r²SCAN predicts that LaPdPtIn [P-3m1] has an imaginary part of the interband dielectric function at 0.5 eV of 94, an imaginary part of the interband dielectric function at 0.75 eV of 49, an imaginary part of the interband dielectric function at 1 eV of 26, an imaginary part of the interband dielectric function at 1.25 eV of 16, an imaginary part of the interband dielectric function at 1.5 eV of 13 and an imaginary part of the interband dielectric function at 2 eV of 8.9. r²SCAN predicts that the (101) surface plane of Rh5IrSe8 [P2/m] has a work function φ of 5.04 eV. WC gives Heusler ZrPd2Al [Fm-3m] ((001) in-plane biaxial strain of +3%) (remark: without LO-TO splitting) a highest Γ-point phonon frequency of 268 1/cm. HSE06 predicts that Nb6AlBi [Pm-3] has a minimum optical phonon frequency ω_min at the Γ point (imaginary modes negative) of -86.46 1/cm. r2SCAN+SOC predicts that holes in BaAl2Si2 [Pnma] (remark: The undoped crystal's own electrons and holes change the coefficient by 10 μV/K or more up to 10²⁰ per cm³ at 300 K, up to 10²⁰ at 600 K and up to 10²¹ at 900 K, and the second set's often at heavier doping and lower temperature too. Those values, of which some even have their sign reversed, hang on the overlap, and on giving electrons and holes the same relaxation time. r2SCAN can close a real gap. HSE06 gives these bands no gap) has a S (900 K, doping 1e+18 cm⁻³) of -13 uV/K, a S (900 K, doping 1e+19 cm⁻³) of -12 uV/K, a S (900 K, doping 1e+20 cm⁻³) of 5 uV/K and a S (900 K, doping 1e+21 cm⁻³) of 70 uV/K. r²SCAN predicts that VRuIr6 [P4/mmm] has a V/N of 13.9 Å3/atom. r²SCAN gives Y5Ru [C2/m] a second-order elastic constant C44 of 26.7 GPa, a second-order elastic constant C55 of 27.2 GPa, a second-order elastic constant C66 of 25.4 GPa, a second-order elastic constant C15 of -1.5 GPa, a second-order elastic constant C25 of -6.6 GPa and a second-order elastic constant C35 of 9.4 GPa. r2SCAN+U predicts that quadruple perovskite TmCu3Mn4O12 [Im-3] (remark: metallic, and in good metals electrons carry most of the heat) has a ratio of bulk modulus to shear modulus of 2.06, a P-wave velocity VP of 7.38 km s⁻¹, a transverse speed of sound of 4.00 km s⁻¹, an average acoustic velocity of 4.47 km s⁻¹, a ΘD of 629 K and a glass limit of κ_lat of 1.9 W/mK. DD-RSH-CAM gives InGaZnO4 [R3m] a computed Eg (direct) of 4.292 eV. In the lab, InGaZnO4 (R-3m) shows a band gap of 3.5 eV (single crystal). HSE06+D3 predicts that double perovskite Ba2NiWO6 has a computed bandgap of 4.60 eV. As measured, it has a band gap of 3.2 eV (powder, UV-visible diffuse reflectance). rVV10 predicts that cinnabar-type HgSe (+3% (11-20) biaxial strain, out-of-plane dimension fixed) has a minimum optical phonon frequency ω_min at the Γ point (imaginary modes negative) of 26.35 1/cm. PBEsol predicts that La3IrPt [C2/m] has an elastic Debye temperature θD of 155.7 K.